| Formula | Symmetry | Functional | Remark | Calculated band gap [eV] | measured |
|---|---|---|---|---|---|
| tetragonal ordered Mg0.2Zn0.8O | I4/mmm | PBEsol | doubtful: it relaxed to a cell whose proportions differ from the given one's by over 8% | 1.19 | Mg0.2Zn0.8O (wurtzite, P63mc): band gap = 3.58 eV (film, 300 K, UV-Vis transmittance and reflectance) |